Computed values

Task: estimate the r2SCAN result for LiBr·H2O (space group #63).
Answer: B0 26 GPa

Q: What does MS2 give for antiferroelectric orthorhombic sodium niobate (space group #57)?
A: The computed E_gap is 2.73 eV.
As measured, NaNbO3 (Pbcm) has a band gap of 3.48 eV.

Q: What does vdW-DF3-opt2 give for Au1 Br1 Na2 (space group #225)?
A: The mean atomic volume is 24.1 Å3/atom.

Q: What does DD-RSH-CAM give for B2 P1 Sb1 (space group #160)?
A: The computed minimum direct energy gap is 1.726 eV.

Q: What does r2SCAN give for Al3 Ga2 Sc1 (space group #15)?
A: The unscreened Drude plasma energy is 5.75 eV, the minimum Drude plasma frequency over polarization directions is 5.18 eV, the lowest plasmon energy is 14.95 eV, the −Re(ε)/Im(ε) at a wavelength of 633 nm is 0.35, the solar absorptance at zero transmittance is 28 % and the visible light transmittance of a 10 nm film is 11 %.

Task: estimate the r2SCAN0 result for 1T-hafnium diselenide (-2.4% (0001) biaxial strain).
Answer: computed minimum direct energy gap 3.024 eV
Measurements on unstrained HfSe2 (1T, P-3m1) find a smallest direct gap of 2.02 eV (reflectivity).

Q: What does r2SCAN+rVV10 with HSE06 band edges give for SrS(100) with an Ag(100) overlayer (remark: this method failed a lab check: a barrier's change between two metals on one substrate)?
A: The barrier height ΦBn is 1.07 eV and the barrier height ΦBp is 2.35 eV.

Task: estimate the r2SCAN result for La3 N1 Ni1 (space group #62).
Answer: La 5d projected DOS at the Fermi level (states/eV per La atom) 0.85, La 4f projected DOS at the Fermi level (states/eV per La atom) 0.066, Ni 3d projected DOS at the Fermi level (states/eV per Ni atom) 0.34 and N 2p projected DOS at the Fermi level (states/eV per N atom) 0.072

Q: What does r2SCAN+rVV10 give for a-Ta0.68Si0.32O2.34 (remark: a learned potential made the glass)?
A: The gravimetric density is 5.801 g/cm³, the E is 81.403 GPa, the mean coordination of the cations is 5.056, the average bond length d_avg is 1.859 Å and the energy of formation from the elements is -2.991 eV/atom.

Q: What does r2SCAN give for As1 Bi2 Pd8 (space group #123)?
A: The Pd 4d projected DOS at the Fermi level (states/eV per Pd atom) is 0.48, the Bi 6s projected DOS at the Fermi level (states/eV per Bi atom) is 0.065, the Bi 6p projected DOS at the Fermi level (states/eV per Bi atom) is 0.71, the As 4s projected DOS at the Fermi level (states/eV per As atom) is 0.11 and the As 4p projected DOS at the Fermi level (states/eV per As atom) is 0.49.

Q: What does EV93 give for Cs3 O2 S2 Ta1 (space group #44)?
A: The electron effective mass m* is 0.63 mₑ.

Q: What does r2SCAN+U give for Ni1 O4 Te1 (space group #14)?
A: The separation of the two highest valence bands in the VBM spin channel is 0.00 eV.

Q: What does vdW-DF give for C14H14NiO16 (space group P-1)?
A: The mean atomic volume is 9.7 Å3/atom.
When C14H14NiO16 (P-1) is measured, the volume is 9.54 Å³/atom (150 K, diffraction).

Task: estimate the r2SCAN+rVV10 result for Ag1 In3 P2 Se2 (space group #115).
Answer: electron effective mass m* 0.07 mₑ

Q: What does r2SCAN with spin–orbit coupling give for Y12Fe6Bi (space group Im-3)?
A: The orbital contribution to the Y magnetic moment with spins oriented along the a axis is -0.003 Bohr magnetons and the orbital contribution to the Fe magnetic moment with spins oriented along the a axis is 0.041 Bohr magnetons.

Task: estimate the r2SCAN+U result for CaFe2SnO6 (space group R3).
Answer: electron effective mass m* 3.40 mₑ